According to r2SCAN meta-GGA, trigonal TiSrLi2O4 (space group P3_121) has an electrons per atom (filled shells, Ti 3d) of 2.1, a band centre from the valence band top (filled shells, Ti 3d) of -1.81 eV, an electrons per atom (filled shells, O 2p) of 5.1 and a band centre from the valence band top (filled shells, O 2p) of -1.15 eV.

According to r2SCAN meta-GGA, rhombohedral KIn3Cr2O14H6 (space group R-3m) has a field gradient Vzz (H) of 3.89 ×10²¹ V/m², a field gradient's asymmetry (H) of 0.08, a quadrupole coupling size (H) of 0.269 MHz and a highest NQR line (H) of 0.207 MHz.

According to r2SCAN meta-GGA, Ni2Cu3Zn4 (space group C2/m) has a colour CIELAB (L*) of 80, a colour CIELAB (a*) of 4, a colour CIELAB (b*) of 6 and a colour CIELAB (C*) of 7.

At the r2SCAN+rVV10 level, Rb4Au2SbP (space group Amm2) shows an electrons per atom (filled shells, Rb 4p) of 6.0, a band centre from the valence band top (filled shells, Rb 4p) of -12.29 eV, an electrons per atom (filled shells, Au 5d) of 9.7, a band centre from the valence band top (filled shells, Au 5d) of -3.92 eV, an electrons per atom (filled shells, Sb 5s) of 1.7 and a band centre from the valence band top (filled shells, Sb 5s) of -8.54 eV.

At the DFT (PBEsol) level, rhombohedral InAsF6 (space group R-3) shows an electron effective mass of 0.89 m_e.

According to r2SCAN meta-GGA, K2UZrS4 (space group P2/m) has a states at the Fermi level per eV per atom of its element (U 6d) of 0.50, a states at the Fermi level per eV per atom of its element (U 5f) of 0.84, a states at the Fermi level per eV per atom of its element (Zr 4d) of 1.65 and a states at the Fermi level per eV per atom of its element (S 3p) of 0.10.

At the r2SCAN+SOC level, Sc2AlGaN4 (space group C2/m) shows a volume of 10.1 Å³/atom.

According to r2SCAN meta-GGA, tetragonal Al8Fe4Nd (space group I4/mmm) has a nearest neighbours (Fe–Fe) of 2.50 Å, a nearest neighbours (Fe–Al) of 2.54 Å and a nearest neighbours (Nd–Al) of 3.03 Å.

According to r2SCAN meta-GGA, orthorhombic Sn2AlBa (space group Cmcm) has a reflectance (450 nm) of 52 %, a reflectance (550 nm) of 51 %, a reflectance (633 nm) of 48 % and a reflectance (650 nm) of 49 %.

According to r2SCAN+U, rhombohedral Rh3FeCa6O12 (space group R32) has a computed least direct gap of 1.29 eV and a computed band gap with spin-orbit coupling of 1.15 eV.

According to DFT (PBEsol), tetragonal ZnPt2Ni (space group P4/mmm) has a formation energy of -0.31 eV/atom.

According to HSEsol, tetragonal AmNTe (space group P4/nmm) has a magnetic moment of 1.51 μB/atom.

According to r2SCAN, at 300 K with vibrations, cubic Cd23Th6 (space group Fm-3m) has a volume at 300 K with vibrations by r2SCAN of 24.15 Å³ per atom.

According to r2SCAN with HSE06 band edges, a V_Ga center in tetragonal GaCd2AgS4 (space group I-42m) (remark: further charges may be stable) has a zero phonon line (electron capture at charge 0) of 1.05 eV, a relaxation energy (electron capture at charge 0) of 0.20 eV, a mean phonon energy (electron capture at charge 0) of 23 meV, a lower bound on the Huang Rhys factor (electron capture at charge 0) of 8.5, a classical barrier to nonradiative capture (electron capture at charge 0) of 0.92 eV and an emission peak if radiative (electron capture at charge 0) of 0.85 eV.

According to r2SCAN+rVV10, orthorhombic AlNaCs2Sb2 (space group Ibam) has an elastic constant (C11) of 37.9 GPa, an elastic constant (C12) of 12.4 GPa, an elastic constant (C13) of 4.7 GPa, an elastic constant (C22) of 31.7 GPa, an elastic constant (C23) of 12.2 GPa and an elastic constant (C33) of 46.3 GPa.

According to r2SCAN meta-GGA, orthorhombic AlPt4Y (space group Cmmm) has an absorption of a small sphere in water (400 to 700 nm) of 18 μm²/μm³ and an absorption of a small sphere in water (700 to 1350 nm) of 5.3 μm²/μm³.

Experiment gives SrO (Fm-3m) a shear modulus of 58.1 GPa (298 K), a Young's modulus of 143 GPa (cubic, polycrystal, 293 K), a Poisson's ratio of 0.235 (isotropic average of measured elastic constants), a C11 of 160.1 GPa (cubic, single crystal, 300 K) and a C12 of 45 GPa. At the r2SCAN meta-GGA level, rock-salt strontium oxide shows an isotropic shear modulus of 59.9 GPa, an isotropic Young's modulus of 148 GPa, an isotropic Poisson's ratio of 0.237, an elastic constant C11 of 184 GPa, an elastic constant C12 of 48.9 GPa and an elastic constant C13 of 48.9 GPa.

According to r2SCAN meta-GGA, tetragonal K4Sr4AsPBi2 (space group I4mm) has a lowest optical phonon at the zone centre (negative if imaginary) of -25.63 cm⁻¹.

According to SevenNet-0 (machine-learned potential), tetragonal aluminum phosphide (space group P4_2/mnm) (+0.5% (100) biaxial strain) has an energy relative to the unstrained cell of 0.297 meV/atom and a mean in-plane stress, positive in tension of 0.454 GPa.

According to DFT (PBEsol), tetragonal ZnCrNb2 (space group P4/mmm) (cell parameters taken from Nb2MoZn) has a lowest optical phonon at the zone centre (negative if imaginary) of 114.3 cm⁻¹.

According to r2SCAN+rVV10, TiSi2(010) (Fddd) grown on β-BeO2H2(001), lattice match 3 has a shortest distance across of 2.12 Å and an interface dipole of 0.944 eV.

According to r2SCAN+rVV10 with HSE06 band edges, Pm-3m Na3OCl(110) on F-43m ZnTe(110) has a valence offset (film less substrate) of -2.08 eV and a conduction offset (film less substrate) of -0.454 eV.

According to r2SCAN meta-GGA, Ca2Ni4IrSb3 (space group P-4m2) has a magnetic moment of 0.12 μB/atom.

According to r2SCAN meta-GGA, cubic AlWVTi (space group F-43m) has a bulk modulus of 168 GPa.

At the r2SCAN meta-GGA level, monoclinic Sc6SbAs2S3 (space group C2/m) shows a quadrupole coupling size (As) of 4.85 MHz and a highest NQR line (As) of 2.52 MHz.

At the r2SCAN meta-GGA level, monoclinic GaAl3N3As (space group Cm) shows a density of states within about 0.4 eV of the Fermi level of 0.031 states/eV per atom, a highest zone-centre vibration of the computed cell of 617.5 cm⁻¹ and an energy of mixing from Ga4N3As and Al4N3As in the Cm structure of -33.61 meV/atom.

At the r2SCAN+rVV10 level, the (3-10) surface of Y4CoGa3W4O24 (space group P1) (no spin) (remark: may be polar) shows a surface energy of 1.46 J/m2.

According to PET-OMAD-S (machine-learned potential), rhombohedral RhMo (space group R-3m) has a formation energy of -0.05 eV/atom.

According to PET-OMat-S (machine-learned potential), orthorhombic Nb2Ta3C5 (space group Immm) has a shear modulus (Hill average) of 171.8 GPa, a Young's modulus (Hill average) of 433.8 GPa, a Poisson's ratio (Hill average) of 0.262, a longitudinal speed of sound in a polycrystal of 6.787 km/s, a transverse speed of sound in a polycrystal of 3.852 km/s and an elastic Debye temperature of 568.0 K.

According to HSE06 hybrid DFT, orthorhombic UScCsSe5 (space group Cmcm) has a computed band gap of 2.06 eV.

At the DFT (PBEsol) level, monoclinic GaBiO3 (space group Cm) shows a hole mass (harmonic mean over directions) of 0.869 m_e.

At the r2SCAN+rVV10 level, fcc Rh(100) grown on cubic SrO(100), lattice match 2 shows a shortest distance across of 2.19 Å and an interface dipole of 2.69 eV.